Calculations on hafnium(IV) nitride (C2/m, No. 12) with PBEsol yield a volume of 13 Å³ per atom. As measured, Hf3N4 (I-43d) has a volume of 10.75 Å³/atom (diffraction). With r2SCAN, we obtain for La2ScPd4Si3 (P-4m2) an elastic constant (C11) of 157 GPa, an elastic constant (C12) of 86.1 GPa, an elastic constant (C13) of 103 GPa, an elastic constant (C33) of 136 GPa, an elastic constant (C44) of 43.7 GPa and an elastic constant (C66) of 34.7 GPa. Calculations on Ra4CaCu2O6(CO3) (Amm2) with HSE06 yield a calculated band gap of 1.9 eV. Calculations on a vacancy on the As sublattice in MgSiAsP (Cc, No. 9) with r²SCAN with HSE06 band edges yield a zero phonon line (electron capture at charge +1) of 1.00 eV, a relaxation energy (electron capture at charge +1) of 0.30 eV, a mean phonon energy (electron capture at charge +1) of 30 meV, a lower bound on the Huang Rhys factor (electron capture at charge +1) of 9.8, a classical barrier to nonradiative capture (electron capture at charge +1) of 0.42 eV and an emission peak if radiative (electron capture at charge +1) of 0.70 eV.